## Dy2CuB8O16 (P21/c), at 600 K
r²SCAN results
force from third-order IFCs as % of that from second-order IFCs at classical thermal displacements: 17
percent of heat-carrying phonon scattering due to four-phonon processes: 20
tunnelling contribution as a percentage of thermal conductivity: 38

## PtIrFeTa (Pmmm, No. 47)
r²SCAN results
highest-frequency Ta NQR line: 55.4 MHz
EFG Vzz (Fe): 4.34 ×10²¹ V/m²
(Vxx − Vyy)/Vzz at the Fe site: 0.39

## SrSiO3 (R-3)
GGA-PBEsol results
volume per atom: 12 A^3/atom
lab value: SrSiO3 (C2/c): volume 14.87 Å³/atom (293 K, diffraction)

## Sc3TaCo4 (P4/mmm)
r²SCAN results
Fermi-level density of states g(EF) in the presence of SOC: 0.42 per eV per atom
cohesive energy Ec including the spin-orbit interaction: 5.05 eV atom⁻¹

## AlMn8Zr2Hf (P3m1, No. 156)
r²SCAN results
unsigned quadrupole coupling constant (QCC) of Al: 3.88 MHz
highest-frequency Al NQR line: 1.06 MHz

## Sc2SbSe (Pnma), (100) surface, ending in Sb (out of SbSe) over Sc, Sc, Se (out of SbSe), SbSe, Sc, Sc, Sc, Sc, SbSe and SbSe
r²SCAN results
work function φ: 4.1 eV

## Ce2Fe17H3 (R-3m)
r²SCAN results
average Bader volume per Ce atom: 18.9 Å³
average Bader volume per Fe atom: 12.8 Å³
average Bader volume per H atom: 4.6 Å³

## ZnSr2O3 (C2/c, No. 15)
r²SCAN results
energy above hull (E_hull): 10 meV atom⁻¹
E_coh: 4.79 eV atom⁻¹
density: 5.30 g/cm^3

## LuHI2 (P6_3/mmc, No. 194)
r2SCAN+rVV10 results
energy above hull (E_hull): 0.0 meV atom⁻¹
E_coh: 3.74 eV atom⁻¹
density: 7.04 g/cm^3
formation enthalpy with spin-orbit coupling: -1.262 eV atom⁻¹

## La2RhPt3Sb4 (P-4m2)
r²SCAN results
enthalpy of formation: -1.0 eV atom⁻¹

## RhRuCa2Ge2 (P-4m2, No. 115), on the lattice of Sr2RuRhGe2
HSE06 results
computed band-gap energy: 0.0 eV

## MnTl3Sb2Se6 (C2/m, No. 12)
r2SCAN+rVV10 results
Drude plasma energy ħΩ_p: 1.91 eV
r.m.s. Fermi speed: 3.10 ×10⁵ m/s
ρλ: 44.9 ×10⁻¹⁶ Ω m²
minimum plasma energy ħω_p: 1.87 eV
largest principal value of ωp: 2.00 eV
figure of merit ρλ along the optimal transport axis: 41.7 ×10⁻¹⁶ Ω m²

## Sn5Pd3La2 (Ibam, No. 72), 119Sn Mössbauer effect
r²SCAN results
⟨δ⟩ relative to CaSnO3 or SnO2: 1.89 mm/s

## Hf3Gd4O12 (P-1, No. 2)
r²SCAN results
computed band-gap energy: 4.8 eV

## CdCu2SiTe2S2 (Fmm2, No. 42), S-on-Te antisite, in the growth that favours it most
r2SCAN with HSE06 band edges results
formation energy ΔEf with the Fermi level at the center of the bandgap: 0.01 eV

## MgSc2La5 (I4mm, No. 107)
r²SCAN results
absorption cross section per unit volume of a small sphere in water from 400 to 700 nm: 15 μm²/μm³
absorption cross section per unit volume of a small sphere in water from 700 to 1350 nm: 3.2 μm²/μm³

## hexagonal perovskite Ir2NiBa3O9
r²SCAN results
bulk modulus B0: 114 GPa

## GaZr3CN (P-3m1, No. 164)
r²SCAN results
absorptive part of the interband relative permittivity at 3 eV: 11
absorptive part of the interband relative permittivity at 5 eV: 7.9

## CuLuRbSe3 (Cmcm, No. 63)
r2SCAN+rVV10 results
unscreened intraband plasma energy: 1.94 eV
minimum unscreened ħω_p over polarizations: 0.99 eV
lowest-energy plasmon: 13.06 eV
absorptance averaged over the solar spectrum in the opaque limit: 74 %
light transmittance τv of a 10 nm layer: 85 %
hyperbolic bandwidth: 0.21 eV

## C12H10CdN2O4 (I4_122, No. 98)
r2SCAN+rVV10 results
NLO coefficient d_powder: 0.00 pm/V
largest nonlinear optical coefficient d with fundamental and second harmonic polarised in the same direction: 0.00 pm/V

## La4ON3 (Pm-3m)
r²SCAN results
lanthanum 5d density of states at the Fermi energy per eV per lanthanum atom: 0.31
lanthanum 4f density of states at the Fermi energy per eV per lanthanum atom: 0.043
oxygen 2p density of states at the Fermi energy per eV per oxygen atom: 0.016
nitrogen 2p density of states at the Fermi energy per eV per nitrogen atom: 0.054

## RhNb14Ta (Cmmm, No. 65)
r²SCAN results
computed band-gap energy: 0.0 eV

## AuCuSr2 (P2_1/m, No. 11)
r²SCAN results
mean Bader charge on strontium atoms: 1.29 e
mean Bader charge on copper atoms: -0.97 e
mean Bader charge on gold atoms: -1.60 e

## TcAg3Br2Cl6 (C2/m, No. 12)
r2SCAN+rVV10 results
enthalpy of formation: -0.7 eV atom⁻¹

## W2MoTa (Fm-3m, No. 225)
SCAN results
remark: doubtful
avg. Fermi velocity vF: 8.123 10⁵ m/s

## ordered Ga0.75Al0.25Sb (P-43m, No. 215), substitutional Cr impurity at the Ga site
r2SCAN+rVV10 with HSE06 band edges results
(0/-1) level relative to the valence band maximum: 0.33 eV
(0/-1) level's depth below the conduction band minimum: 0.73 eV
(-1/-2) level relative to the valence band maximum: 0.86 eV
(-1/-2) level's depth below the conduction band minimum: 0.20 eV

## TiRhAu (Imm2)
r²SCAN results
bulk resistivity times mean free path along the axis where the product is largest: 24.5 ×10⁻¹⁶ Ω m²

## face-centered cubic Au(100) grown on hexagonal WC(10-10), lattice match 3
r2SCAN+rVV10 results
work of interfacial separation: 2.84 J/m^2
d_min (film–substrate): 2.18 Å
CPD: -0.361 eV

## CsKZn2As2 (P-3m1)
HSE06 results
computed min. direct gap: 1.042 eV
harmonic mean of the directional hole effective masses: 0.155 m_0

## SnGa2Y2 (P4/mbm, No. 127)
r²SCAN results
EFG Vzz (Sn): -12.6 ×10²¹ V/m²
(Vxx − Vyy)/Vzz at the Sn site: 0.00

## stannite InZn2CuSe4, substitutional Cr impurity at the Zn site
r2SCAN with HSE06 band edges results
(+2/+1) level relative to the valence band maximum: 0.04 eV
(+2/+1) level's depth below the conduction band minimum: 1.39 eV
(+1/0) level relative to the valence band maximum: 0.58 eV
(+1/0) level's depth below the conduction band minimum: 0.85 eV

## SnClF (Pnma)
rev-vdW-DF2 results
enthalpy of formation: -1.8 eV atom⁻¹